Calculated properties

| compound | symmetry | functional | result | expt. |
|---|---|---|---|---|
| FrYC2O6 | No. 15 | r²SCAN + spin-orbit coupling | valence spin splitting 0.00 meV; valence spin splitting coefficient α 0.00 eV Å; conduction spin splitting 0.00 meV; conduction spin splitting coefficient α 0.00 eV Å | - |
| C24H27NO6 | No. 1 | r²SCAN+rVV10 | electrons per atom (filled shells, C 2p) 2.7; band centre from the valence band top (filled shells, C 2p) -5.37 eV; electrons per atom (filled shells, H 1s) 0.6; band centre from the valence band top (filled shells, H 1s) -6.13 eV; electrons per atom (filled shells, O 2p) 4.5; band centre from the valence band top (filled shells, O 2p) -4.73 eV | - |
| Pb2NaIO6 | No. 14 | r2SCAN meta-GGA | shear modulus 27.6 GPa; Young's modulus 72.5 GPa; Poisson ratio 0.31; density 7.77 g/cm³; hydrostatic bulk modulus 63.6 GPa; universal anisotropy index 0.35 | - |
| Ru2Gd | No. 194 | PBE+D3 | formation energy -0.3 eV/atom | formation enthalpy = -65.1 kJ/mol (powder, direct synthesis calorimetry) |